{"formula": "CaScAu4", "sg": "P4/mmm", "case": "Pt dopant on an Au site (Pt_{Au}) (next to 5 Au, 4 Ca and 1 Sc), 1 out of 16", "xc": "r2SCAN+SOC", "density of states N(E) averaged over approximately EF ± 0.4 eV [states/eV per atom]": 0.440}
{"formula": "FeNi5Rh2", "sg": "I4/mmm", "xc": "r²SCAN", "maximum on-site magnetic moment [Bohr magnetons]": 3.26, "spontaneous magnetization [T]": 1.13, "absolute DOS spin polarization at EF [%]": 68, "energy of the lowest non-ferromagnetic order relative to the ferromagnetic state [meV per magnetic atom]": 56}
{"formula": "HfWSi", "sg": "Pnma", "case": "Re dopant on a W site (Re_{W}), 1 out of 8", "xc": "MACE-MPA-0 (machine-learned potential)", "ΔE_sub [eV]": -0.2}
{"formula": "GaCr3VTe8", "sg": "R3m", "case": "T = 300 K", "xc": "r2SCAN+rVV10", "remark": "metallic, and in good metals electrons carry most of the heat; the lattice part leaves out scattering by electrons, so may be too high", "lattice thermal conductivity (κl) along [100] [W/m·K]": 1.3, "b-axis lattice thermal conductivity [W/m·K]": 1.3, "κ_lat (c axis) [W/m·K]": 1.5}
{"formula": "Mg2TeSe", "sg": "P4/mmm", "xc": "r²SCAN", "Pugh's ratio B/G": 1.47, "longitudinal wave speed cL [km s⁻¹]": 4.90, "shear-wave speed cs [km s⁻¹]": 2.93, "Debye velocity [km s⁻¹]": 3.24, "Debye temperature (ΘD) [K]": 337, "κ_min [W/m·K]": 0.73}
{"formula": "VFePt3", "sg": "C2/c", "xc": "r²SCAN", "vanadium 3d density of states at the Fermi energy per eV per vanadium atom": 1.20, "iron 3d density of states at the Fermi energy per eV per iron atom": 0.81, "platinum 5d density of states at the Fermi energy per eV per platinum atom": 0.36}
{"formula": "EuHg2In", "sg": "Fm-3m", "xc": "r²SCAN", "electronic density of states at the Fermi level N(EF) [per eV per atom]": 0.47}
{"formula": "YSc2PdO", "sg": "P4/mmm", "xc": "r²SCAN", "average partial charge on yttrium by Bader partitioning [e]": 1.55, "average partial charge on scandium by Bader partitioning [e]": 1.39, "average partial charge on palladium by Bader partitioning [e]": -2.74, "average partial charge on oxygen by Bader partitioning [e]": -1.58}
{"formula": "Ti6Al2O", "sg": "P-3m1", "xc": "r²SCAN", "R at λ = 450 nm [%]": 49, "R at λ = 550 nm [%]": 53, "R at λ = 633 nm [%]": 55, "R at λ = 650 nm [%]": 55}
{"formula": "GaSnF4", "sg": "C2/m", "case": "electrons as charge carriers", "xc": "r2SCAN+SOC", "Seebeck coefficient at 600 K and a carrier concentration of 1e+18 cm⁻³ [uV/K]": -661, "Seebeck coefficient at 600 K and a carrier concentration of 1e+19 cm⁻³ [uV/K]": -463, "Seebeck coefficient at 600 K and a carrier concentration of 1e+20 cm⁻³ [uV/K]": -271, "Seebeck coefficient at 600 K and a carrier concentration of 1e+21 cm⁻³ [uV/K]": -106}
{"formula": "4H-SnS2", "sg": "P63mc", "xc": "HSE06+D3", "theoretical smallest direct gap [eV]": 2.37, "bandgap calculated with spin–orbit coupling (SOC) [eV]": 2.00, "theoretical density [g/cc]": 4.64, "signed distance to the hull of all other phases (positive above) [meV atom⁻¹]": -81, "experimental value": "band gap 2.22 eV (4-layer polytype, optical absorption); SnS2 (P-3m1): smallest direct gap 2.88 eV (optical measurement), density 4.5 g/cm³ (288 to 298 K)"}
{"formula": "AgCuGeSe3", "sg": "Cc", "case": "electrons as charge carriers", "xc": "r2SCAN+SOC", "remark": "The undoped crystal's own electrons and holes change the coefficient by 10 μV/K or more up to 10¹⁸ per cm³ at 300 K, up to 10¹⁹ at 600 K and up to 10²⁰ at 900 K, and the second set's often at heavier doping and lower temperature too. Those values hang on the gap, and on giving electrons and holes the same relaxation time. r2SCAN usually makes a gap too narrow. HSE06 gives these bands a gap of 0.41 eV", "highest power factor normalised by the relaxation time at room temperature [×10¹⁰ W/(m K² s)]": 5.6, "highest power factor normalised by the relaxation time at 600 K [×10¹⁰ W/(m K² s)]": 15, "highest power factor normalised by the relaxation time at 900 K [×10¹⁰ W/(m K² s)]": 23}
{"formula": "chalcopyrite InGaP2", "case": "Si dopant on a Ga site (Si_{Ga})", "xc": "r2SCAN with HSE06 band edges", "(+1/0) charge transition level above the VBM [eV]": 1.95, "(+1/0) charge transition level below the CBM [eV]": 0.01}
{"formula": "Mn2Co5", "sg": "C2/m", "xc": "GGA-PBEsol", "a [Å]": 4.234, "unit cell dimension b [Å]": 2.446, "c [Å]": 14.06, "theoretical density [g/cc]": 9.276, "⟨dNN⟩ [Å]": 2.431, "average bond length from Mn to its 12 closest atoms [Å]": 2.438}
{"formula": "LiAg5Cl6", "sg": "C2/m", "xc": "r2SCAN shifted to the HSE06 gap", "photon energy at which the direct absorption coefficient reaches 1 μm⁻¹ [eV]": 4.39, "theoretical absorption onset relative to the band gap [eV]": 1.69, "photon energy at which the direct absorption coefficient reaches 10 μm⁻¹ [eV]": 4.76, "α at 589 nm (direct transitions only) [per μm]": 0.00, "ideal solar cell efficiency for a 0.5 μm thick absorber with direct absorption only [%]": 0.2}
{"formula": "Ti4Ni3Ru", "sg": "P4/mmm", "xc": "r²SCAN", "largest sphere-integrated spin magnetisation [Bohr magnetons]": 0.63}
{"formula": "MgSnN2", "sg": "I-42d", "xc": "r²SCAN", "Pugh's ratio B/G": 2.07, "longitudinal wave speed cL [km s⁻¹]": 6.57, "shear-wave speed cs [km s⁻¹]": 3.56, "Debye velocity [km s⁻¹]": 3.97, "Debye temperature (ΘD) [K]": 492, "κ_min [W/m·K]": 1.3}
{"formula": "Bi15Po2O16Cl15", "sg": "P4mm", "xc": "HSE06+D3", "atomic volume [Å³/atom]": 18}
{"formula": "PdC10N2H10Cl6", "sg": "P-1", "xc": "r2SCAN+SOC", "r2SCAN Eg w/ SOC [eV]": 2.02}
{"formula": "Zr2Ni2AlSb", "sg": "I-42d", "xc": "r2SCAN shifted to the HSE06 gap", "theoretical absorption onset relative to the band gap [eV]": 0.07, "photon energy at which the direct absorption coefficient reaches 10 μm⁻¹ [eV]": 1.32, "α at 589 nm (direct transitions only) [per μm]": 46, "ideal solar cell efficiency for a 0.5 μm thick absorber with direct absorption only [%]": 21.8}
{"formula": "Ni4Ir", "sg": "I4/m", "xc": "r²SCAN", "remark": "not an altermagnet", "spin polarisation of the current along its most favourable direction [%]": 0.00, "largest altermagnetic splitting between spin-up and spin-down bands [eV]": 0.00, "mean altermagnetic band splitting [eV]": 0.000}
{"formula": "Ca2ZnMoO6", "sg": "P2_1/c", "xc": "r²SCAN", "phonon free energy Fph(50 K) [meV atom⁻¹]": 62, "phonon free energy Fph(100 K) [meV atom⁻¹]": 60, "phonon free energy Fph(200 K) [meV atom⁻¹]": 51, "phonon free energy Fph(298 K) [meV atom⁻¹]": 34, "phonon free energy Fph(600 K) [meV atom⁻¹]": -56, "phonon free energy Fph(1000 K) [meV atom⁻¹]": -230}
{"formula": "IrAg2Sn8", "sg": "P-1", "xc": "r²SCAN", "average Bader volume per Ir atom [Å3]": 24.0, "average Bader volume per Ag atom [Å3]": 23.2, "average Bader volume per Sn atom [Å3]": 26.7}
{"formula": "Na3BN2", "sg": "P21/c", "case": "(11-2) surface", "xc": "r2SCAN+rVV10", "surface energy [J m-2]": 0.7}
{"formula": "NbCoRuZn", "sg": "F-43m", "xc": "r²SCAN", "ε′(633 nm)": 15, "ε2 at 633 nm": 30}
{"formula": "Dy2SnS5", "sg": "Pbam", "xc": "r²SCAN", "high-frequency dielectric constant": 8.92, "ionic contribution to the dielectric constant": 11.4, "optical index n": 2.99, "birefringence magnitude": 0.131, "reflectance in the transparent region below the gap": 0.248, "optical polarizability [Å³ per formula unit]": 28.8}
{"formula": "Pt3In7", "sg": "Im-3m", "case": "Mn dopant on a Pt site (Mn_{Pt}), 1 out of 12", "xc": "r2SCAN+rVV10", "ΔE_sub [eV]": 2.0}
{"formula": "TaZrCGe", "sg": "P-6m2", "xc": "HSE12s", "atomic volume [Å³/atom]": 15}
{"formula": "ZnPdO3", "sg": "R-3", "xc": "r²SCAN", "mh* (ab plane) [m₀]": 1.8, "mh* along c [m₀]": 2.7}
{"formula": "Ir2ZnIn", "sg": "Fm-3m", "xc": "r²SCAN", "number of electrons in occupied 5d states per Ir atom": 8.3, "occupied Ir 5d band center relative to the Fermi level [eV]": -2.40, "number of electrons in occupied 3d states per Zn atom": 10, "occupied Zn 3d band center relative to the Fermi level [eV]": -7.01, "number of electrons in occupied 5s states per In atom": 1.2, "occupied In 5s band center relative to the Fermi level [eV]": -7.01}
{"formula": "Ba2PtAuIn4", "sg": "Amm2", "xc": "r²SCAN", "electronic density of states at the Fermi level N(EF) [per eV per atom]": 0.52}
{"formula": "BaMg2P2", "sg": "P-3m1", "xc": "r2SCAN+rVV10", "barium phonon band centre [cm-1]": 90, "magnesium phonon band centre [cm-1]": 240, "phosphorus phonon band centre [cm-1]": 237}